DFT results

B4PAs2Sb (space group R3m) | LDA | ΔE_f: 0.1 eV/atom
BeAm2Si2O7 (space group P-421m, No. 113) | r2SCAN | site-resolved magnetic moment (Am): 6.20 Bohr magnetons
Li2CrTiO4 (space group Pnma, No. 62) | r²SCAN+U | site-resolved magnetic moment (Cr): 2.37 Bohr magnetons | site-resolved magnetic moment (Ti): -0.65 Bohr magnetons
Cu2ZnSnSe3S (space group P1), interstitial H | r²SCAN with HSE06 band edges | ε(0/+) − E_v: 0.90 eV | E_c − ε(0/+): 0.01 eV | ε(-/0) − E_v: 0.91 eV | E_c − ε(-/0): 0.00 eV
Na3AgO2 (space group Ibam, No. 72) | r²SCAN + SOC | intrinsic σ/τ at 900 K: 0.00048 ×10¹⁸ per Ω m s
Ge–As–S glass (31 at.% Ge, 31 at.% As and 38 at.% S) | r²SCAN+rVV10 (remark: a learned potential made the glass; this method failed its lab check; its conductivities tend to be low) | AF thermal conductivity at 100 K: 0.183 W/m-K | AF thermal conductivity at 150 K: 0.200 W/m-K | AF thermal conductivity at 200 K: 0.208 W/m-K | AF thermal conductivity at 250 K: 0.213 W/m-K | AF thermal conductivity at 400 K: 0.218 W/m-K | AF thermal conductivity at 500 K: 0.219 W/m-K
TeSe5 (space group C2, No. 5) | r²SCAN+rVV10 and r²SCAN | max. thickness-shear k²: 38.2 % | maximum effective transverse piezoelectric coefficient e_31,f: 0.97 C/m2 | maximum energy harvesting figure of merit: 6.2 GPa
SrAg2MnS4 (space group I-42m, No. 121) | r2SCAN | Fermi-level DOS projected onto Ag 4d orbitals (per eV per Ag atom): 0.17 | Fermi-level DOS projected onto Sr 4d orbitals (per eV per Sr atom): 0.061 | Fermi-level DOS projected onto Mn 3d orbitals (per eV per Mn atom): 0.59 | Fermi-level DOS projected onto S 3p orbitals (per eV per S atom): 0.44
ZrNbNO3 (space group P21), (100) surface, 14.9 Å film | WC | E_vac − E_VBM: 6.7 eV
ZnGaPS (space group R3m, No. 160), temperature: 300, grain: 20 | r2SCAN | r2SCAN Boltzmann-transport lattice thermal conductivity κ_l along the best-conducting direction at 300 K: 32.49 W/m-K | isotopically pure average lattice thermal conductivity at 300 K (r2SCAN, BTE): 32.08 W/m-K | Γ_4ph/Γ_total of heat-carrying phonons at 300 K (r2SCAN, BTE): 10.3 % | cutoff MFP giving half of the total lattice thermal conductivity at 300 K by the BTE with the r2SCAN meta-GGA: 394.5 nm | κ_ph,a (300 K, r2SCAN BTE): 29.70 W/m-K | phonon thermal conductivity along b at 300 K from r²SCAN Boltzmann transport calculations: 29.70 W/m-K
BaSrGa2Sn2 (space group P4mm, No. 99) | HISS | calculated bandgap: 0.0 eV
Lu2Si2O7 (space group C2/m), at 1.5 GPa | r²SCAN+D3(BJ)-ATM | calculated lowest direct bandgap: 5.351 eV [measured: Lu2Si2O7 (C2/m) at ambient pressure: optical gap 7.15 eV (10 K, exciton peak in synchrotron VUV luminescence excitation)]